La2TiS5 in Pnma; r2SCAN; calculated E_gap: 1.04 eV
Na₇O₂I₃ in I4/mmm, no. 139; HSE06; calculated E_gap: 3.56 eV
hexaindium heptasulfide in P2₁/m, no. 11, -2.25% biaxial strain parallel to (010); mTASK; calculated E_gap: 0.69 eV; vs expt.: unstrained In6S7 (P21/m): band gap = 0.75 eV (intrinsic dark conductivity)
AlMgAsO in Pca2₁, no. 29; PBEsol; calculated E_gap: 1.16 eV
Ru3RhCo6 in P3m1, +4.5% uniaxial strain along [1-100]; HSE06; calculated E_gap: 0.00 eV
SrAl2Si2 in Pnma; r2SCAN; calculated E_gap: 0.00 eV
francium potassium yttrium bromide Fr₂KYBr₆ in Fm3̄m, no. 225; HSE06; calculated E_gap: 5.40 eV
TcCs₂IBr₅ in I4mm, no. 107; r2SCAN+rVV10; calculated E_gap: 1.60 eV
niobium tin hydride Nb₃SnH₂ in Ama2, no. 40; r2SCAN; calculated E_gap: 0.00 eV
ordered MgS₀.₂Se₀.₈ in Immm, no. 71; r2SCAN; calculated E_gap: 2.47 eV
yttrium gallium garnet in Ia3̄d, no. 230; HSE06+D3; calculated E_gap: 5.52 eV; vs expt.: band gap = 6.6 eV (garnet, 298 K)
intermetallic Pd₃RhNi in Cm, no. 8; PBEsol; calculated E_gap: 0.00 eV
strontium selenate in Cmcm, no. 63; HSE06; calculated E_gap: 5.98 eV
indium iron fluoride InFeF₆ in P1̄, no. 2, -1% uniaxial deformation along [112̄0]; PBEsol0; calculated E_gap: 5.84 eV
potassium manganese nitride K₃MnN₃ in C2/m, no. 12; HSE06; calculated E_gap: 2.36 eV
silver bismuth neptunium sulfide Ag₃Bi₃NpS₈ in R3̄m, no. 166; r2SCAN; calculated E_gap: 0.61 eV
PTO in P2₁/m, no. 11; HSE06; calculated E_gap: 4.19 eV
Ga₀.₁₀₄In₀.₈₉₆Se in P6₃/mmc, no. 194, randomly mixed alloy; HSE06; calculated E_gap: 1.26 eV
cesium iridium selenide CsIrSe₂ in P6₃/mmc, no. 194; WC; calculated E_gap: 0.88 eV
AmMnOTe₂ in C2/m, no. 12; r2SCAN; calculated E_gap: 0.00 eV
lead beryllium cadmium selenide Pb₂BeCd₃Se₆ in P3m1, no. 156; rVV10; calculated E_gap: 0.57 eV
Ni2Cu5Zn5 in C2/m; r2SCAN; calculated E_gap: 0.00 eV
cesium barium uranium selenide Cs₂Ba₂USe₆ in C2/m, no. 12; r2SCAN+rVV10; calculated E_gap: 0.94 eV
AlGaCdSTe₂Se in P1, no. 1; HSE06; calculated E_gap: 2.36 eV